DFT results

formula & space group & case & theory & remark & result & measured \\
\hline
Bi3Rb3SSe3Te2 & No. 8 & same cell size and shape as K3Bi3Te2SSe3 & hybrid DFT (HSE06) & - & lowest optical-branch frequency at the BZ center (negative for an imaginary mode) 39.16 cm^-1 & - \\
F-43m BN(110) on Ia-3 Sc2O3(110) & - & - & r2SCAN+rVV10 & - & work of interfacial separation 1.88 J/m2; shortest nearest-neighbour distance across the interface 1.49 Å; interfacial dipole 2.69 eV & - \\
FeCoB glass (atomic ratio Fe:Co:B = 76:10:14) & - & - & DFT (r2SCAN) & a learned potential made the glass; some cells are partly ordered & density ρ 7.56 g/cc & - \\
AlGaZn & No. 216 & - & SevenNet-0 (machine-learned potential) & without LO-TO splitting & maximum zone-center phonon frequency (no LO-TO splitting) 202 cm^-1 & - \\
BiMg3Sb & No. 11 & - & hybrid DFT (HSE06) & without spin-orbit coupling & calculated energy gap 0.38 eV & - \\
Mn3Ti5 & No. 123 & (101) slab, terminated by Ti over Ti, Ti, Ti and Ti & DFT (r2SCAN) & - & work function Φ 3.58 eV & - \\
Bi6Ca4O13 & No. 38 & point defect Ni_i & r2SCAN, against HSE06's band edges & - & donor transition level below the conduction band minimum 0.90 eV; acceptor CTL w.r.t. VBM 2.61 eV; distance of the deepest charge transition level from the closer band edge 1.21 eV & - \\
BaBr6Th & No. 51 & electrons & r2SCAN with spin–orbit coupling & The electrons are so heavy that they may hop rather than move in bands, which the calculation assumes & maximum power factor per unit relaxation time (PF/τ) at room temperature 2.1 ×10¹⁰ W/(m K² s); maximum power factor per unit relaxation time (PF/τ) at 600 K 2.0 ×10¹⁰ W/(m K² s); maximum power factor per unit relaxation time (PF/τ) at 900 K 2.2 ×10¹⁰ W/(m K² s) & - \\
LiNbO3-type ZnSnO3 & R3c & - & r2SCAN+D3(BJ) & - & calculated min. direct gap 2.057 eV & band gap 3.4 eV \\
MoTe8W3 & No. 187 & - & rVV10 & - & lowest optical-branch frequency at the BZ center (negative for an imaginary mode) 66.56 cm^-1 & - \\
Ir2MnPt & No. 123 & - & DFT (r2SCAN) & - & η of the EFG at Mn 0.99; absolute value of the nuclear quadrupole coupling constant of manganese 9.93 MHz; highest Mn NQR frequency 2.63 MHz & - \\
Nb6Sn2As & P-62m & - & PET-MAD-S 1.6 (machine-learned potential) & - & E_form -0.28 eV atom⁻¹ & - \\
CaO5Ti2 & No. 5 & - & MACE-MPA-0 (machine-learned potential) & - & V/N 12.3 A^3/atom & - \\
N2SrTi & No. 129 & point defect N_i & r2SCAN with HSE06 band edges & - & ZPL of the conduction-band-to-defect transition (initial charge state +1) 1.14 eV; Franck-Condon shift d_FC for capture of an electron by a center of charge +1 0.59 eV; average vibrational quantum for electron capture by a centre of charge +1 121 meV; Huang–Rhys factor (lower bound) for electron capture in the +1 charge state 4.9; classical barrier for electron capture by multiphonon emission at a center of charge +1 0.12 eV & - \\
Cd3Hg2STe4 & No. 1 & (010) slab, thickness t = 9.0 Å & vdW-DF2 & - & conduction band minimum below the vacuum level 4.60 eV & - \\
Ni4O8Zn & No. 166 & - & hybrid DFT (HSE06) & - & calculated E_g (direct) 1.48 eV & - \\
As2MnNa2 & No. 72 & - & DFT (r2SCAN) & - & bulk modulus B 29 GPa & - \\
WZ AsGa & - & (11-20) biaxial strain, ε = -1.5% & GFN1-xTB (tight binding) & without LO-TO splitting & maximum zone-center phonon frequency (no LO-TO splitting) 225 cm^-1 & AsGa (P63mc): highest zone-centre phonon 267 cm⁻¹ (nanostructure, Raman scattering at room temperature) \\
AlBiK2Te4 & No. 121 & - & r2SCAN+rVV10 & - & E_form -0.78 eV atom⁻¹ & - \\
YRhIr & Imma & - & DFT (r2SCAN) & - & number of 4d electrons per yttrium atom in filled states 2.1; occupied Y 4d band center relative to the Fermi level -2.79 eV; number of 4d electrons per rhodium atom in filled states 8.3; occupied Rh 4d band center relative to the Fermi level -2.70 eV; number of 5d electrons per iridium atom in filled states 8.0; occupied Ir 5d band center relative to the Fermi level -2.94 eV & - \\
Ba2IrS6 & No. 225 & - & SCAN & doubtful: it includes the strain energy of another functional's geometry & E_form -0.92 eV atom⁻¹ & - \\
PRbS4Sn & No. 11 & - & r2SCAN+rVV10 & - & effective mass of electrons along the crystallographic a axis 0.54 m0; b-axis electron effective mass 0.61 m0; m_e* (⊥ ab) 1.0 m0 & - \\
SrV(PO4)2 & P-1 & - & hybrid DFT (HSE06) & - & maximum magnitude of the atomic-sphere moment μ(V) 0.79 μB & - \\
IrTi4W & No. 164 & - & DFT (r2SCAN) & - & average Ti Bader charge 1.08 e; average W Bader charge -1.56 e; average Ir Bader charge -2.74 e & - \\
monoclinic AlGa3N4(010) [wurtzite (11-20)]/rhombohedral Sb2Te3(0001) heterojunction & - & - & r2SCAN+rVV10 with HSE06 band edges & - & VBO (film relative to the substrate) -1.24 eV; CBO (film relative to the substrate) 2.29 eV & - \\
K2O6TeTh & No. 225 & temp. 300 K & DFT (r2SCAN) & - & third-order force as a percentage of the second-order force for classical thermal displacements 14; percent 4-phonon contribution to τ⁻¹ of heat-carrying phonons 22; off-diagonal contribution to lattice thermal conductivity in percent 6 & - \\
CNiSr & No. 129 & - & r2SCAN+rVV10 & - & worst-axis ρ_0λ 122 ×10⁻¹⁶ Ω m² & - \\
Au2BaP4 & No. 70 & - & DFT (r2SCAN) & - & lowest optical-branch frequency at the BZ center (negative for an imaginary mode) 21.22 cm^-1 & - \\
Cu4Ge2Y3 & No. 189 & - & DFT (r2SCAN) & - & 450 nm reflectance 48 %; 550 nm reflectance 46 %; 633 nm reflectance 45 %; 650 nm reflectance 45 % & - \\
Sn2O(CO3) & P212121 & Sn 3d5/2 core level & hybrid DFT (HSE06) & - & core-electron binding energy (CEBE) measured from the VB top 482.41 eV & - \\
orthorhombic KAs(001) with a C15 ScNi2(110) overlayer & - & - & r2SCAN+rVV10 & - & shortest nearest-neighbour distance across the interface 2.32 Å; interfacial dipole 2.57 eV & - \\
P3121 Te(10-10) on I41/amd HfSiO4(100) & - & - & r2SCAN+rVV10 & - & work of interfacial separation 0.400 J/m2; shortest nearest-neighbour distance across the interface 3.05 Å; interfacial dipole -0.889 eV & - \\